Calculated properties

r2SCAN+rVV10 run on tetragonal ZrO2(100) on orthorhombic Cs2P3(100) finished: interface separation energy = 0.67 J m⁻², smallest cross-interface atomic separation = 2.75 Å, interface dipole potential = 0.79 eV
HSE06 run on hexagonal CsY2InS4 (space group P-6m2, #187) finished: calculated E_g (direct) = 2.88 eV, calculated band gap with SOC = 2.22 eV
r2SCAN+U shifted to the HSE06 gap run on monoclinic MgMo2O4 (space group Cm, #8) finished: static refractive index n(0) = 2.27, optical dielectric constant = 5.16, refractive index at 589 nm = 2.39, long-wavelength refractive-index anisotropy = 0.106, birefringence at 589 nm = 0.133, photon energy at which the direct absorption coefficient reaches 1 μm⁻¹ = 2.68 eV
r2SCAN run on Fe13Co2 (space group C2/m), (312) surface finished: surface energy γ = 2.57 J m⁻²
LDA run on orthorhombic GeTe finished: highest zone-center phonon frequency of the computed cell = 183.6 1/cm
PBEsol run on tetragonal Sc4In3N7 (space group I4/mmm, #139), at a pressure of 12 GPa finished: median of the optical transition energies = 5.085 eV
HSE06 run on monoclinic Sr2CrNbO6 (space group C2/m, #12), uniaxial strain ∥ [010]: +3% (remark: not the ground state) finished: maximum first-shell Sr–neighbour separation r_max = 2.928 Å, average Poisson strain = -0.678 %
r2SCAN+U run on monoclinic MgMnO(PO4) (space group Cc, #9), for T = 600 K finished: a-axis κ_ph within one 100 nm crystallite = 2.1 W/(m K), b-axis lattice thermal conductivity of a single 100 nm grain = 2.3 W/(m K), single-grain lattice thermal conductivity κ_l (c axis, 100 nm grain) = 2.4 W/(m K)
HSE06 run on monoclinic Y2ScN3 (space group C2/m, #12) finished: calculated E_g (direct) = 1.62 eV
r2SCAN run on orthorhombic Sr3MgZn (space group Cmcm, #63) finished: optical absorption per unit volume of a small spherical particle in water between 400 and 700 nm = 44 μm²/μm³, optical absorption per unit volume of a small spherical particle in water between 700 and 1350 nm = 6.7 μm²/μm³
r2SCAN run on α-Li5GaO4, for T = 600 K finished: ω at 50% κ_ph accumulation (100 nm grains) = 74 1/cm, ω at 90% κ_ph accumulation (100 nm grains) = 139 1/cm
r2SCAN+U run on monoclinic TlNi3O6 (space group C2/m, #12) finished: magnetization M = 0.30 μ_B/atom
r2SCAN run on orthorhombic MgCuZn3 (space group Cmcm, #63) finished: cell volume per atom = 15.4 Å^3/atom
r2SCAN run on hexagonal Hf3PtC2 (space group P63/mmc, #194) finished: cell volume per atom = 14.7 Å^3/atom
r2SCAN run on monoclinic Ru2Rh3Pt4 (space group C2/m, #12) finished: bulk resistivity times mean free path along the axis where the product is largest = 8.25 ×10⁻¹⁶ Ω m²
optPBE-vdW run on NbSi (space group P213) finished: density of states within about 0.2 eV of the Fermi energy = 0.510 states/eV per atom
r2SCAN run on Ni2PdSe4 (space group Fd-3m) finished: elastic modulus c11 = 125 GPa, elastic modulus c12 = 86.4 GPa, elastic modulus c44 = 27.5 GPa
r2SCAN+rVV10 with HSE06 band edges run on cubic ZrRh3(110) on a tetragonal Pb2ZrTiO6(110) [perovskite (100)] substrate (remark: this method failed a lab check: a barrier's change between two metals on one substrate) finished: barrier height Φ_Bp = 2.31 eV
PET-OMat-S (machine-learned potential) run on trigonal MgZn5Se2Te4 (space group P3m1, #156), biaxially strained by -2.4% in the (0001) plane finished: cell volume per atom = 27.4 Å^3/atom
MEAM (force field) run on cubic FeNi7 (space group Fm-3m, #225) finished: cell volume per atom = 11.1 Å^3/atom
r2SCAN+rVV10 run on amorphous Si82Mg18 oxide (remark: a learned potential made the glass) finished: c_v (harmonic, 500 K) = 0.986 kJ/(kg K), c_v (harmonic, 600 K) = 1.05 kJ/(kg K)
CHGNet 0.3.0 (machine-learned potential) run on monoclinic H4MnO2Cl2 (space group C2/m, #12) (remark: not the ground state; doubtful: it relaxed to a cell whose proportions differ from the given one's by over 8%) finished: cell volume per atom = 14.4 Å^3/atom; vs expt.: volume = 13.22 Å³/atom (diffraction)
r2SCAN run on Mg2Cu4Zn3 (space group C2/m) finished: magnesium electric field gradient (V_zz) = -0.36 ×10²¹ V/m², electric field gradient asymmetry η at the magnesium nucleus = 0.54, Mg NQCC (absolute value) = 1.71 MHz, highest NQR transition frequency for Mg = 0.489 MHz
HSE06+SOC run on hexagonal YN (space group P63/mmc, #194) finished: undoped Seebeck coefficient α at 900 K (scattering rate ∝ DOS) = 26 uV/K